With r2SCAN meta-GGA, we obtain for Sc4O (space group Pm-3m) a bulk modulus of 84 GPa.

With DFT (PBEsol), we obtain for Zr3TaSi4 (space group Pm) a bulk modulus of 166 GPa.

Calculations on CrZn8 (space group I4/mmm, tetragonal) with r2SCAN meta-GGA yield a bulk modulus of 96 GPa.

Calculations on CaAuZnAl2 (space group I4mm, tetragonal) with r2SCAN meta-GGA yield a bulk modulus of 78 GPa.

With r2SCAN meta-GGA, we obtain for Sr2SbCl (space group R-3m) a bulk modulus of 25 GPa.

Calculations on Zr2Co (space group I4/mcm, tetragonal) with r2SCAN meta-GGA yield a bulk modulus of 108 GPa. In experiments on Zr2Co (I4/mcm), the bulk modulus is 100 GPa (tetragonal CuAl2-type, 303 K, high-pressure synchrotron XRD).

With r2SCAN meta-GGA, we obtain for MgAu7 (space group I4/mmm, tetragonal) a bulk modulus of 141 GPa.

With DFT (PBEsol), we obtain for VTaCB (space group P-6m2, hexagonal) a bulk modulus of 218 GPa.

With DFT (PBEsol), we obtain for Pb3S2Se (space group Immm, orthorhombic) a bulk modulus of 58 GPa.

Calculations on BaSiN2 (space group Cmce, orthorhombic) with r2SCAN meta-GGA yield a bulk modulus of 103 GPa.

With DFT (PBEsol), we obtain for MgZr3O (space group Pm-3m, cubic) a bulk modulus of 126 GPa.

With r2SCAN meta-GGA, we obtain for ordered Hf0.5Zr0.5ZnGa (space group P-3m1, trigonal) a bulk modulus of 125 GPa.